Simulation summary

Calculations on LiNbO3-type MgGeO3 with r2SCAN+U yield an enthalpy of formation of -2.36 eV per atom. As measured, MgGeO3 (phase not stated) has a formation enthalpy of -1208.3 kJ/mol, or -2.5046 eV/atom (298 K).

With r2SCAN+rVV10, we obtain for the (001) surface of AgBi2O2(PO4) (P21) a surface ionisation energy of 5.31 eV.

With r2SCAN+rVV10, we obtain for MgCoGe (P4/nmm) a G of 58 GPa and a Young's modulus of elasticity of 144 GPa.

With r2SCAN, we obtain for CaC2 (C2/m) a me* (2° from c*) of 0.33 m₀, a b-axis electron effective mass of 0.37 m₀ and a me* (2° from [100]) of 1.2 m₀.

Calculations on a native fluorine interstitial in KLiYF5 (P21/c) with r2SCAN with HSE06 band edges yield a zero-phonon line energy E_ZPL for capture of an electron by the defect with charge 0 of 7.26 eV, a relaxation energy for electron capture in charge state 0 of 2.55 eV, an average phonon energy for electron capture in charge state 0 of 56 meV, a S (Huang–Rhys, lower bound) for e⁻ capture at q = 0 of 45.3, a classical CC-diagram barrier to nonradiative electron trapping by a defect of charge 0 of 2.17 eV and a luminescence peak if a centre of charge 0 captures an electron radiatively of 4.71 eV.

With r2SCAN+rVV10 with HSE06 band edges, we obtain for copper gallium diselenide (101) (I-42d) deposited on zinc tin phosphide (101) (I-42d), fit 2 (remark: this method missed its lab check) a VBO (CuGaSe2 − ZnSnP2) of -0.27 eV and a CBO (CuGaSe2 − ZnSnP2) of -0.62 eV.

Calculations on Cu5Ge2 (R-3m) with r2SCAN yield a copper 3d density of states at the Fermi energy per eV per copper atom of 0.13, a germanium 4s density of states at the Fermi energy per eV per germanium atom of 0.063 and a germanium 4p density of states at the Fermi energy per eV per germanium atom of 0.52.

Calculations on KAg2SnBr8 (P-1) with r2SCAN+rVV10 yield a N(EF) including spin-orbit coupling of 0.11 per eV per atom.

Calculations on ordered In0.75Al0.25P (I-42m) with r2SCAN yield a theoretical direct band gap of 1.66 eV. In experiments on In0.75Al0.25P (alloy, P63mc), the band gap is 2.05 eV (nanostructure, 300 K, cathodoluminescence).

With r2SCAN+rVV10, we obtain for Ba2GaSbO (P21/m) an elastic stiffness constant C44 of 34.8 GPa, an elastic stiffness constant C55 of 12.8 GPa, an elastic stiffness constant C66 of 23.5 GPa, an elastic stiffness constant C15 of 4.6 GPa, an elastic stiffness constant C25 of 0.1 GPa and an elastic stiffness constant C35 of 5.9 GPa.

Calculations on Rb2Na2CdP2 (R-3m) with r2SCAN+rVV10 yield an average QTAIM charge of Rb of 0.72 e, an average QTAIM charge of Na of 0.81 e, an average QTAIM charge of Cd of 0.03 e and an average QTAIM charge of P of -1.54 e.

Calculations on InAlTeSe2 (Cm) with LDA (remark: doubtful: it includes the strain energy of another functional's geometry) yield an enthalpy of formation of -0.49 eV per atom.